NaAcN2H2 (C2/m, no. 12) by an estimate of Ce³⁺'s light (PBEsol ΔSCF and a learned potential's force constants) => estimated Stokes shift of Ce³⁺ 0.30 eV, estimated width of each of Ce³⁺'s two emission bands at 300 K 237 meV
NaLiCaI4 (P2/m) by an estimate of Ce³⁺'s light (PBEsol ΔSCF and a learned potential's force constants) => estimated Stokes shift of Ce³⁺ 0.20 eV, estimated width of each of Ce³⁺'s two emission bands at 300 K 173 meV